Computed values

strontium yttrium tantalate (space group Fm3̄m, cubic) / DFT (r2SCAN) / volume: 14.5 Å³/atom; vs lab value: Sr2YTaO6 (P21/c): volume 14.04 Å³/atom (293 K, diffraction)
Hf₂RuZn (space group Fm3̄m, cubic) / r2SCAN+D3(BJ)+SOC / volume: 17.2 Å³/atom
MgPd2Cu (space group P4/mmm) / DFT (r2SCAN) / volume: 14.2 Å³/atom
Ca₂Au₃In₄ (space group Pnma, orthorhombic) / DFT (r2SCAN) / volume: 23.4 Å³/atom; vs lab value: volume 22.93 Å³/atom (diffraction)
Sn₄Zn₄Te₃Se₅ (space group Cmm2, orthorhombic), Cmm2-ordered, unlike-pair fraction 58% / r2SCAN+rVV10 / volume: 28.3 Å³/atom
CeCo3B2 (space group P6/mmm) / SOGGA / volume: 10.6 Å³/atom; vs lab value: volume 11.23 Å³/atom (diffraction)
Mg₂PdAu₄Zn (space group P4/mmm, tetragonal) / DFT (r2SCAN) / volume: 16.5 Å³/atom
Ta₅Te₂ (space group I4/mmm, tetragonal) / r2SCAN+D3(BJ) / volume: 21.0 Å³/atom
Sr₃BiF₄ (space group P4/mmm, tetragonal) / DFT (r2SCAN) / volume: 21.0 Å³/atom
GaSnSb (space group P63/mmc) / r2SCAN+rVV10 / volume: 30.9 Å³/atom
Hf2Zr3 (space group C2/c) / DFT (r2SCAN) / volume: 23.0 Å³/atom
Rb₂BaCdBr₆ (space group P2₁/c, monoclinic) / r2SCAN+rVV10 / volume: 36.3 Å³/atom
CuTi₂Sb₃ (space group P4̄m2, tetragonal) / SCAN+rVV10 / volume: 19.2 Å³/atom; vs lab value: volume 22.18 Å³/atom (diffraction)
red bronze KMo₃O₉ (space group C2/m, monoclinic) / revPBE+D3 / volume: 14.0 Å³/atom; vs lab value: volume 13.59 Å³/atom (diffraction)
AgCuO2 (space group P21/c) / DFT (r2SCAN) / volume: 11.6 Å³/atom; vs lab value: volume 11.88 Å³/atom (diffraction)
Ti₃CuAl₂ (space group P2/m, monoclinic) / EAM (force field) / volume: 16.5 Å³/atom
Be4H7Br (space group Pmn21) / DFT (r2SCAN) / volume: 10.2 Å³/atom
Mg₂AgZn₂Hg (space group C2/m, monoclinic) / DFT (r2SCAN) / volume: 18.2 Å³/atom
delafossite PtCoO₂ / SCAN / volume: 10.1 Å³/atom
ZrV₄W (space group F4̄3m, cubic) / hybrid DFT (HSE06) / volume: 15.0 Å³/atom
titanium aluminide (space group Fd3̄m, cubic) / SevenNet-0 (machine-learned potential) / volume: 17.1 Å³/atom
C10H10Li2O8S2 (space group P21/c) / r2SCAN+rVV10 / volume: 10.1 Å³/atom
Cs4NaPbNS3 (space group P-1) / hybrid DFT (HSE06) / volume: 36.5 Å³/atom
MoIr₅Si₄ (space group P4/mmm, tetragonal) / MS-B86bl / volume: 13.3 Å³/atom